crystal, symmetry, case, theory, remark, result, lab value
CaAu2Al3, #12, -, r2SCAN, -, hull distance 86 meV per atom; energy of cohesion 3.84 eV atom⁻¹; electronic density of states at the Fermi level N(EF) 0.39 per eV per atom; bare Sommerfeld coefficient 5.46 mJ/(mol K²); ρ 7.02 g/cm³; heat of formation with spin-orbit effects included -0.588 eV atom⁻¹, -
Ti4GaC3, #194, -, "r²SCAN, harmonic", -, "vibrational entropy S_vib at 298 K (r2SCAN) 133.6 J/(mol K); max. phonon frequency at q = 0 (r2SCAN, without NAC) 700 cm-1; largest-magnitude imaginary frequency in the r2SCAN phonon spectrum (shown as negative, 0 if none) 0 cm-1; r2SCAN wavenumber of the lowest Γ-point optical phonon (negative when imaginary) 65 cm-1; average phonon frequency ⟨ω⟩ calculated with r2SCAN 391 cm-1; DFT-r2SCAN zero point energy 72.7 meV per atom", -
NiAs-type magnesium telluride (MgTe), -, -, "r²SCAN+rVV10, harmonic", -, "ω_upper/ω_lower of the lowest phonon gap (r2SCAN, 1 if none) 1.14; DFT-r2SCAN zero point energy 26.1 meV per atom; vibrational entropy S_vib at 298 K (r2SCAN) 75.8 J/(mol K)", MgTe (phase not stated): standard entropy = 74.5 J/(mol K) (298 K)
ordered Sr0.5Ca1.5Ge, #26, -, r2SCAN, -, heat capacity at constant volume (50 K) 28.5 J/(mol K); heat capacity at constant volume (100 K) 54.6 J/(mol K); heat capacity at constant volume (200 K) 68.7 J/(mol K); heat capacity at constant volume (298 K) 72.0 J/(mol K); heat capacity at constant volume (600 K) 74.1 J/(mol K); heat capacity at constant volume (1000 K) 74.7 J/(mol K), -
IrCo, #62, "(001) surface plane, t_film = 10.3 Å", PBEsol+DMFT, -, γel 24.70 mJ/(mol K²), -
YCuIn, #189, -, r2SCAN, -, hull distance 0.0 meV per atom; energy of cohesion 3.97 eV atom⁻¹; electronic density of states at the Fermi level N(EF) 0.37 per eV per atom; bare Sommerfeld coefficient 2.61 mJ/(mol K²); ρ 7.07 g/cm³, -
KLi2BO3, #62, -, r2SCAN, -, vibrational entropy S_vib at T = 50 K 12.6 J/(mol K); vibrational entropy S_vib at T = 100 K 37.8 J/(mol K); vibrational entropy S_vib at T = 200 K 87.5 J/(mol K); vibrational entropy S_vib at T = 298 K 129.5 J/(mol K); vibrational entropy S_vib at T = 600 K 224.7 J/(mol K); vibrational entropy S_vib at T = 1000 K 305.9 J/(mol K), -
Ti3Ru4Zn, #123, -, r2SCAN, -, hull distance 8 meV per atom; energy of cohesion 5.74 eV atom⁻¹; electronic density of states at the Fermi level N(EF) 0.47 per eV per atom; bare Sommerfeld coefficient 8.88 mJ/(mol K²); ρ 9.00 g/cm³, -
silicon boron oxynitride glass (Si0.82B0.18O0.244N1.111), -, -, r²SCAN+rVV10, a learned potential made the glass, vibrational entropy S_vib at 300 K 1.164 k_B per atom; phonon zero-point energy 116 meV per atom, -
211 MAX phase Nb2AlC, -, strained +3.6% in shear between [1-100] and [11-20], PBEsol+DMFT, -, γel 4.532 mJ/(mol K²), "unstrained Nb2AlC (MAX phase, P63/mmc): Sommerfeld coefficient = 6 mJ/(mol K²) (low-temperature heat capacity)"
Rb2MnSc2Te6, #12, -, r²SCAN+rVV10, -, hull distance 63 meV per atom; energy of cohesion 3.72 eV atom⁻¹; electronic density of states at the Fermi level N(EF) 0.20 per eV per atom; bare Sommerfeld coefficient 5.2 mJ/(mol K²); ρ 4.73 g/cm³; heat of formation with spin-orbit effects included -1.123 eV atom⁻¹, -
LiTa3B8, #191, -, r2SCAN, -, hull distance 62 meV per atom; energy of cohesion 6.86 eV atom⁻¹; electronic density of states at the Fermi level N(EF) 0.21 per eV per atom; bare Sommerfeld coefficient 5.9 mJ/(mol K²); ρ 9.58 g/cm³; heat of formation with spin-orbit effects included -0.608 eV atom⁻¹, -
YTlTeS, C2/m, -, PBEsol, -, mean electronic dielectric constant ε∞ 10.02; average linear CTE at 300 K 18.27 10⁻⁶/K; Grüneisen coefficient at a temperature of 300 K 1.587; CP(T = 300 K) 98.80 J/(mol K); S(298.15 K) 177.48 J/(mol K); n∞ (orientational average) 3.166, -
BaMg3(CO3)4, R32, -, r2SCAN, -, vibrational entropy S_vib at T = 50 K 20 J/(mol K); vibrational entropy S_vib at T = 100 K 78 J/(mol K); vibrational entropy S_vib at T = 200 K 210 J/(mol K); vibrational entropy S_vib at T = 298 K 322 J/(mol K); vibrational entropy S_vib at T = 600 K 574 J/(mol K); vibrational entropy S_vib at T = 1000 K 798 J/(mol K), -
ordered Mg0.5Cd0.5O, #59, -, PET-OMAD-S (machine-learned potential), -, lowest optical-branch frequency at the BZ center (negative for an imaginary mode) 86.05 cm-1; average linear CTE at 300 K 12.77 10⁻⁶/K; Grüneisen coefficient at a temperature of 300 K 1.774; CP(T = 300 K) 42.90 J/(mol K); S(298.15 K) 45.08 J/(mol K), -
SnTaS2, #194, -, r2SCAN, -, hull distance 2 meV per atom; energy of cohesion 5.23 eV atom⁻¹; electronic density of states at the Fermi level N(EF) 0.25 per eV per atom; bare Sommerfeld coefficient 2.36 mJ/(mol K²); ρ 7.19 g/cm³; heat of formation with spin-orbit effects included -0.938 eV atom⁻¹, "Sommerfeld coefficient = 4.44 mJ/(mol K²) (at a low temperature, from the heat capacity, on a single crystal), density = 7.31 g/cm³ (density from cell, neutron powder diffraction)"